Computed values

Compound & Space group & Functional & Volume per atom [Å³ per atom] & lab value \\
\hline
ThSi2-type BaGe$_{2}$ & - & PBE+D3 & 27.5 & volume 27.93 Å³/atom (diffraction) \\
ZrMn$_{3}$Zn$_{9}$ & C2/m, monoclinic & r²SCAN & 14.9 & - \\